Calculations on Na2Sc2PaSe6 (C2/m) with r2SCAN+rVV10 yield an energy above the convex hull of 30 meV atom⁻¹, a crystal binding energy relative to isolated atoms of 4.83 eV atom⁻¹, a D_calc of 4.93 g/cm³ and a SOC-corrected formation energy of -1.759 eV atom⁻¹.
With r2SCAN+U, we obtain for lithium iron silicate (Pmn21, No. 31) an energy above the convex hull of 0.0 meV atom⁻¹ and a D_calc of 3.27 g/cm³.
With r²SCAN, we obtain for K4NaNp3O12 (Im-3m) an energy above the convex hull of 0.0 meV atom⁻¹, a crystal binding energy relative to isolated atoms of 5.30 eV atom⁻¹, a D_calc of 5.74 g/cm³ and a SOC-corrected formation energy of -2.759 eV atom⁻¹.
With r2SCAN+U, we obtain for NaCoInF6 (P-31c, No. 163) an energy above the convex hull of 23 meV atom⁻¹ and a D_calc of 4.23 g/cm³.
With r²SCAN, we obtain for Rb4Y3PuO8 (R-3m, No. 166) an energy above the convex hull of 11 meV atom⁻¹, a crystal binding energy relative to isolated atoms of 5.46 eV atom⁻¹, a D_calc of 5.84 g/cm³ and a SOC-corrected formation energy of -2.877 eV atom⁻¹.
With r2SCAN+rVV10, we obtain for C13H13BrN2O3 (P-1, No. 2) an energy above the convex hull of 273 meV atom⁻¹, a crystal binding energy relative to isolated atoms of 4.88 eV atom⁻¹ and a D_calc of 1.74 g/cm³.
Calculations on KZnFeF6 (Imma, No. 74) with r2SCAN+U yield an energy above the convex hull of 35 meV atom⁻¹ and a D_calc of 3.29 g/cm³.
Calculations on C3H9HgI3S (P21/c, No. 14) with r2SCAN+rVV10 yield an energy above the convex hull of 0.0 meV atom⁻¹, a crystal binding energy relative to isolated atoms of 3.31 eV atom⁻¹, a D_calc of 3.80 g/cm³ and a SOC-corrected formation energy of -0.228 eV atom⁻¹.
Calculations on C12H10O2 (P-1) with r2SCAN+rVV10 yield an energy above the convex hull of 189 meV atom⁻¹, a crystal binding energy relative to isolated atoms of 5.22 eV atom⁻¹ and a D_calc of 1.51 g/cm³.
With r2SCAN+rVV10, we obtain for C10H18Cl4CuN4 (P-1, No. 2) an energy above the convex hull of 182 meV atom⁻¹, a crystal binding energy relative to isolated atoms of 4.29 eV atom⁻¹ and a D_calc of 1.69 g/cm³.
Calculations on Ag2Rh2TiS6 (C2/m, No. 12) with r²SCAN yield an energy above the convex hull of 64 meV atom⁻¹, a crystal binding energy relative to isolated atoms of 4.23 eV atom⁻¹ and a D_calc of 5.33 g/cm³.
With r2SCAN+rVV10, we obtain for Rb4HgP2S8 (P-1) an energy above the convex hull of 0.0 meV atom⁻¹, a crystal binding energy relative to isolated atoms of 3.34 eV atom⁻¹, a D_calc of 3.43 g/cm³ and a SOC-corrected formation energy of -0.959 eV atom⁻¹.
With r²SCAN, we obtain for AmTa2O7 (C2/m, No. 12) an energy above the convex hull of 22 meV atom⁻¹, a crystal binding energy relative to isolated atoms of 6.88 eV atom⁻¹, a D_calc of 9.81 g/cm³ and a SOC-corrected formation energy of -3.107 eV atom⁻¹.
Calculations on K4MgU3N8 (R-3m, No. 166) with r²SCAN yield an energy above the convex hull of 14 meV atom⁻¹, a crystal binding energy relative to isolated atoms of 4.80 eV atom⁻¹, a D_calc of 6.40 g/cm³ and a SOC-corrected formation energy of -1.101 eV atom⁻¹.
Calculations on SrSc2S4 (Cmcm, No. 63) with r²SCAN yield an energy above the convex hull of 27 meV atom⁻¹, a crystal binding energy relative to isolated atoms of 5.38 eV atom⁻¹ and a D_calc of 3.34 g/cm³.
With r²SCAN, we obtain for NaBiSi2O6 (C2/c, No. 15) an energy above the convex hull of 20 meV atom⁻¹, a crystal binding energy relative to isolated atoms of 5.44 eV atom⁻¹, a D_calc of 5.06 g/cm³ and a SOC-corrected formation energy of -2.421 eV atom⁻¹.
With r2SCAN+rVV10, we obtain for Cs2PuBr6 (Fm-3m, No. 225) an energy above the convex hull of 14 meV atom⁻¹, a crystal binding energy relative to isolated atoms of 3.46 eV atom⁻¹, a D_calc of 5.01 g/cm³ and a SOC-corrected formation energy of -1.916 eV atom⁻¹. When it is measured, the formation enthalpy is -1698 kJ/mol (298.15 K, selected value of the NEA critical review).
Calculations on CsTl2TmCl6 (R3, No. 146) with r2SCAN+rVV10 (remark: 4f levels left out) yield an energy above the convex hull of 55 meV atom⁻¹, a D_calc of 4.57 g/cm³ and a SOC-corrected formation energy of -1.999 eV atom⁻¹.
Calculations on C10H16O5 (P21, No. 4) with r2SCAN+rVV10 yield an energy above the convex hull of 178 meV atom⁻¹, a crystal binding energy relative to isolated atoms of 4.55 eV atom⁻¹ and a D_calc of 1.47 g/cm³.
With r²SCAN, we obtain for zinc sulfate (Pnma, No. 62) an energy above the convex hull of 0.0 meV atom⁻¹, a crystal binding energy relative to isolated atoms of 4.20 eV atom⁻¹ and a D_calc of 3.91 g/cm³. In the lab, it shows a cohesive energy of 2389 kJ/mol (standard enthalpy of atomisation at 298 K) and a density of 3.883 g/cm³ (zinkosite, 298 K).
With r2SCAN+rVV10, we obtain for Y(HSeO3)(SeO3)·2H2O (P212121, No. 19) an energy above the convex hull of 0.0 meV atom⁻¹, a crystal binding energy relative to isolated atoms of 4.26 eV atom⁻¹ and a D_calc of 3.52 g/cm³.
Calculations on LiIrTl2H6 (P-3m1, No. 164) with r²SCAN yield an energy above the convex hull of 8 meV atom⁻¹, a crystal binding energy relative to isolated atoms of 2.86 eV atom⁻¹, a D_calc of 7.61 g/cm³ and a SOC-corrected formation energy of -0.144 eV atom⁻¹.
Calculations on Rb2LaHgF8 (P-1) with r²SCAN yield an energy above the convex hull of 59 meV atom⁻¹, a crystal binding energy relative to isolated atoms of 3.98 eV atom⁻¹, a D_calc of 5.09 g/cm³ and a SOC-corrected formation energy of -2.910 eV atom⁻¹.
With r2SCAN+U, we obtain for CaMo2O4 (Cm, No. 8) an energy above the convex hull of 66 meV atom⁻¹ and a D_calc of 5.51 g/cm³.